DFT results

With DFT-r2SCAN, we obtain for BaLaCuS3 (No. 62) a mean Bader charge on barium atoms of 1.48 e, a mean Bader charge on lanthanum atoms of 1.88 e, a mean Bader charge on copper atoms of 0.43 e and a mean Bader charge on sulfur atoms of -1.26 e.
With DFT-HSE06, we obtain for Sr2Pd4ZnSi3 (No. 115) a cell volume per atom of 18.8 A^3/atom.
Calculations on CeRu2As2 (No. 139) (+2% isotropic strain within the (001) plane) with DFT-HSE06 yield a magnetic moment per atom of 0.18 μB/atom. Experiment gives unstrained CeRu2As2 (I4/mmm) a saturation moment per atom of 0.234 μB (powder, in a saturating field, along c, 2 K, high-field magnetisation along the easy axis).
Calculations on LaAlGe (No. 194) with DFT-r2SCAN yield a cell volume per atom of 23.7 A^3/atom. As measured, LaAlGe (I41md) has a volume of 23.23 Å³/atom (diffraction).
With DFT-r2SCAN, we obtain for Li3Gd(BO3)2 (P21/c) (at 600 K) a lattice thermal conductivity along the a axis of 2.2 W/(m K), a b-axis lattice thermal conductivity of 1.8 W/(m K) and a lattice thermal conductivity along [001] of 1.8 W/(m K).
Calculations on Sr2YVO6 (C2/m) with DFT-HSE06 yield a calculated energy band gap of 3.00 eV.
Calculations on TaNbSi2Sb2 (No. 99) with DFT-r2SCAN yield a principal EFG component Vzz at the Ta site of -16.3 ×10²¹ V/m², a Ta-site field-gradient asymmetry parameter of 0.00, an absolute value of eQV_zz/h at the tantalum nucleus of 1246 MHz, a highest Ta NQR frequency of 267 MHz, a principal EFG component Vzz at the Nb site of -5.96 ×10²¹ V/m² and a Nb-site field-gradient asymmetry parameter of 0.00.
Calculations on Au2TiAl (No. 123) with DFT-r2SCAN yield a ρλ product along the least favorable axis of 13.0 ×10⁻¹⁶ Ω m² and a spin polarization of the current of -17 %.
Calculations on NaSr3RuO6 (No. 167) with DFT-r2SCAN yield an electron mass m* in the basal (ab) plane of 8.7 m_e and a c-axis electron effective mass of 11 m_e.
Calculations on a pair made of a vacancy on the Al sublattice and a vacancy on the O sublattice in sapphire (Al2O3) with DFT-HSE06 (remark: the host may rearrange around v_Al–v_O(+2); another spin is within 0.1 eV) yield a net spin magnetic moment ms at defect charge +2 of 1 μB.
With r2SCAN+U, we obtain for CaCuPu2O8 (No. 65) a mean Bader charge on calcium atoms of 1.62 e, a mean Bader charge on copper atoms of 1.31 e, a mean Bader charge on plutonium atoms of 2.70 e and a mean Bader charge on oxygen atoms of -1.04 e.
With DFT-r2SCAN, we obtain for Sc3NiZn8 (No. 160) a dip position in the reflection spectrum of 500 nm and a reflectance at the dip minimum of 52 %.
Calculations on Li3AgNb4O12 (No. 204) with DFT-HSE06 (remark: without LO-TO splitting) yield a highest phonon wavenumber at q = 0 (without LO–TO splitting) of 872 1/cm.
Calculations on AgAlGeSe4 (No. 82) with DD-RSH-CAM with spin-orbit coupling yield a calculated DD-RSH-CAM Eg(min. direct) − Eg(fundamental) of 0.01 eV.
With r2SCAN+rVV10, we obtain for Ba2IrInN (No. 123) a n(In 5p) per atom summed over filled states of 2.4, an occupied In 5p band centre relative to EF of -1.08 eV, a n(N 2p) per atom summed over filled states of 4.2 and an occupied N 2p band centre relative to EF of -4.76 eV.
With r2SCAN+rVV10 with HSE06 band edges, we obtain for Se vacancy in Sb16Se21S3 (P-1) (site 2i at 0.39 0.7 0.71, in the growth that favours it most) (remark: further charges may be stable) a defect formation energy E^f for a mid-gap Fermi level of 0.89 eV.